When cubic Ta$_3$Sb [Pm$\bar{3}$n] is calculated with GGA-PBEsol, the E$_{form}$ is -0.15 eV per atom.
Experiment gives TiAg (P4/nmm) a formation enthalpy of -3.199 kJ/mol (powder, direct synthesis calorimetry). When B11 TiAg [P4/nmm] is calculated with GGA-PBEsol, the E$_{form}$ is -0.08 eV per atom.
We ran r²SCAN on orthorhombic Sr$_5$Ag$_2$Ga$_2$ [Cmce] and found that its E$_{form}$ is -0.29 eV per atom.
When monoclinic CaVO$_2$ [C2/m] is calculated with GGA-PBEsol, the E$_{form}$ is -2.39 eV per atom.
When Sc3CoIr2Sn3 [P-62m] is calculated with r²SCAN, the E$_{form}$ is -0.76 eV per atom.
When orthorhombic In$_2$Al$_3$Sb$_5$ [Imm2] is calculated with r²SCAN, the E$_{form}$ is -0.25 eV per atom.
When orthorhombic SiSe [Pnma] is calculated with r2SCAN+rVV10, the E$_{form}$ is 0.03 eV per atom.
We ran r²SCAN on orthorhombic Ta$_6$FeRu$_5$ [Immm] and found that its E$_{form}$ is -0.33 eV per atom.
We ran r²SCAN on tetragonal CaCu$_2$Sn$_2$ [I4/mmm] (remark: doubtful: it includes the strain energy of another functional's geometry) and found that its E$_{form}$ is -0.30 eV per atom.
When CaLa4Y4 [P-1] is calculated with r²SCAN, the E$_{form}$ is 0.06 eV per atom.
When SrAu4Al8Si [P4mm] is calculated with r²SCAN, the E$_{form}$ is -0.53 eV per atom.
We ran r²SCAN on trigonal CsZr$_9$Se$_{12}$ [P31m] (no spin) and found that its E$_{form}$ is -1.44 eV per atom.